Calculated properties

CsGeH$_3$ (Pnma, no. 62) | HSE06 | computed minimum vertical gap between the valence and conduction bands 3.41 eV | computed band-gap energy (incl. SOC) 3.41 eV
RaMnF$_4$ (Cmc2$_1$, no. 36) | HSE06 | computed minimum vertical gap between the valence and conduction bands 4.97 eV | computed band-gap energy (incl. SOC) 4.97 eV
AgPO$_4$ (C2/c, no. 15) | HSE06 | computed minimum vertical gap between the valence and conduction bands 2.38 eV | computed band-gap energy (incl. SOC) 2.39 eV
RbCoBr4 (I41/amd) | HSE06 | computed minimum vertical gap between the valence and conduction bands 2.26 eV
AgPuBr$_6$ (C2/m, no. 12) | HSE06 | computed minimum vertical gap between the valence and conduction bands 1.17 eV
C$_9$H$_{12}$N$_2$O (P2$_1$, no. 4) | HSE06 | computed minimum vertical gap between the valence and conduction bands 3.80 eV | computed band-gap energy (incl. SOC) 3.80 eV
CaCu2F11 (I4/mcm) | HSE06 | computed minimum vertical gap between the valence and conduction bands 2.48 eV
Ba3Sb2O6 (C2/m) | HSE06 | computed minimum vertical gap between the valence and conduction bands 2.04 eV | computed band-gap energy (incl. SOC) 2.04 eV | computed SOC-corrected minimum direct gap 2.04 eV
benitoite-type KCaP$_3$O$_9$ | HSE06 | computed minimum vertical gap between the valence and conduction bands 7.20 eV | computed band-gap energy (incl. SOC) 7.04 eV
C20H24Br2N8O6S2 (P-1) | HSE06 | computed minimum vertical gap between the valence and conduction bands 3.23 eV | computed band-gap energy (incl. SOC) 3.19 eV
K$_4$Ge(P$_2$S$_6$)$_2$ (C2/c, no. 15) | B3LYP (remark: it relaxed far from the starting structure) | computed minimum vertical gap between the valence and conduction bands 3.76 eV
scheelite-type PbWO$_4$ (I4$_1$/a, no. 88), geometry optimized with r2SCAN | HSE06 with spin-orbit coupling | computed minimum vertical gap between the valence and conduction bands 4.29 eV; vs lab value: optical gap = 4.3 eV (exciton peak from polarized reflectivity)
BaDy2Se4 (Pnma) | HSE06 (remark: 4f levels left out) | computed minimum vertical gap between the valence and conduction bands 2.09 eV
KIO$_2$F$_2$ (Pca2$_1$, no. 29) | HSE06 | computed minimum vertical gap between the valence and conduction bands 5.72 eV | computed band-gap energy (incl. SOC) 5.46 eV | computed SOC-corrected minimum direct gap 5.49 eV
CeInSe$_2$ (R-3m, no. 166) | HSE06 | computed minimum vertical gap between the valence and conduction bands 1.66 eV
orthorhombic Ba$_2$SiO$_4$ | B3LYP | computed minimum vertical gap between the valence and conduction bands 6.64 eV
Ba$_2$ErNpS$_6$ (P2$_1$/c, no. 14) | r²SCAN+rVV10 (remark: 4f levels left out) | computed minimum vertical gap between the valence and conduction bands 0.88 eV
BaSrMg2Zn2P4 (P21/m) | HSE06 | computed minimum vertical gap between the valence and conduction bands 1.48 eV
Yb$_2$O$_2$(CO$_3$) (Cmcm, no. 63) | r2SCAN | computed minimum vertical gap between the valence and conduction bands 0.73 eV | computed band-gap energy (incl. SOC) 0.65 eV
RbV$_2$O$_4$(IO$_3$)$_3$ (Ima2, no. 46) | HSE06 | computed minimum vertical gap between the valence and conduction bands 2.72 eV | computed band-gap energy (incl. SOC) 2.72 eV | computed SOC-corrected minimum direct gap 2.72 eV
(BF$_3$)(PF$_3$) (P1, no. 1) | HSE06 | computed minimum vertical gap between the valence and conduction bands 7.72 eV
BeGaAsTe (R3m) | r²SCAN+rVV10 | computed minimum vertical gap between the valence and conduction bands 1.32 eV
Ba$_2$AgRuO$_6$ (Pmmn, no. 59) | HSE06 | computed minimum vertical gap between the valence and conduction bands 0.73 eV
K$_2$SeCl$_2$F$_4$ (I4/mmm, no. 139) | HSE06 | computed minimum vertical gap between the valence and conduction bands 3.74 eV | computed band-gap energy (incl. SOC) 3.60 eV